Q: What does DFT (r2SCAN) give for CuAl2-type Mo2B?
A: The ε_2^inter(0.5 eV) is 58, the ε_2^inter(0.75 eV) is 31, the ε_2^inter(1 eV) is 27, the ε_2^inter(1.25 eV) is 29, the ε_2^inter(1.5 eV) is 26 and the ε_2^inter(2 eV) is 27.

Q: What does hybrid DFT (HSE06) give for ScCaNaF6 [P42nm]?
A: The calculated band-gap energy is 9.25 eV.

Task: estimate the r2SCAN+rVV10 result for C12H14Cl2O5S [P-1].
Answer: number of 3p electrons per sulfur atom in filled states 2.7, sulfur 3p band centre (filled states only, valence band top at zero) -4.90 eV, number of 3p electrons per chlorine atom in filled states 5.1 and chlorine 3p band centre (filled states only, valence band top at zero) -3.21 eV

Q: What does vdW-DF2 give for a neutral Pb vacancy (site 3 of 4) in Pb7SeTe6 [I4/mmm] (28-atom cell, from the pure elements) (remark: doubtful: it includes the strain energy of another functional's geometry)?
A: The formation energy is 1.84 eV.

Q: What does DFT (r2SCAN) give for InPtRhZr [F-43m]?
A: The average QTAIM charge of Zr is 1.79 e, the average QTAIM charge of Rh is -0.95 e, the average QTAIM charge of Pt is -1.39 e and the average QTAIM charge of In is 0.56 e.

Task: estimate the DFT (r2SCAN) result for BaSrHfNbO6 [F-43m].
Answer: electric field gradient V_zz at Ba 0.00 ×10²¹ V/m², electric field gradient V_zz at Sr 0.00 ×10²¹ V/m², electric field gradient V_zz at Hf -0.04 ×10²¹ V/m², electric field gradient V_zz at Nb 0.00 ×10²¹ V/m², electric field gradient V_zz at O 0.82 ×10²¹ V/m² and (V_xx − V_yy)/V_zz at the O site 0.24

Q: What does DFT (r2SCAN) give for In3PtPd2Zr3(10-10) surface [P-62m] (terminated by a half layer of ZrPtIn, with In beneath)?
A: The tensile surface stress τ averaged over in-plane directions is 1.6 N/m.

Q: What does r2SCAN+rVV10 give for Cu2LaSb2O4S2 [I4/mmm]?
A: The Fermi-level DOS projected onto La 5d orbitals (per eV per La atom) is 0.016, the Fermi-level DOS projected onto La 4f orbitals (per eV per La atom) is 0.004, the Fermi-level DOS projected onto Cu 3d orbitals (per eV per Cu atom) is 0.57, the Fermi-level DOS projected onto Sb 5s orbitals (per eV per Sb atom) is 0.041, the Fermi-level DOS projected onto Sb 5p orbitals (per eV per Sb atom) is 0.056 and the Fermi-level DOS projected onto O 2p orbitals (per eV per O atom) is 0.019.

Q: What does DFT (r2SCAN) give for Ni12MnHf3 [P4/mmm]?
A: The calculated band gap including spin-orbit coupling is 0.00 eV.

Q: What does RPBE give for Pt2Si [I4/mmm]?
A: The ΔE_f is -0.71 eV per atom.
Experiment gives it a formation enthalpy of -190 kJ/mol (298.15 K, calorimetry).

Task: estimate the DFT (PBEsol) result for CaKAt3 [P63/mmc].
Answer: ΔE_f -1.45 eV per atom

Q: What does DFT (r2SCAN) give for Ta2Se [P4/nmm]?
A: The Eliashberg coupling constant λ is 1.12, the percentage of the electron-phonon coupling constant λ from the three lowest branches is 51 %, the superconducting T_c is 8.7 K, the T_c (anisotropic) is 9.3 K, the T_c^McMillan is 8.7 K and the Allen–Dynes T_c is 9.4 K.
Experiment gives it an electron–phonon coupling constant of 0.61 (layered tetragonal, tP6, ceramic, by McMillan's formula, heat capacity with McMillan equation) and a superconducting temperature of 3.8 K (by susceptibility, resistivity and heat capacity, on a polycrystal).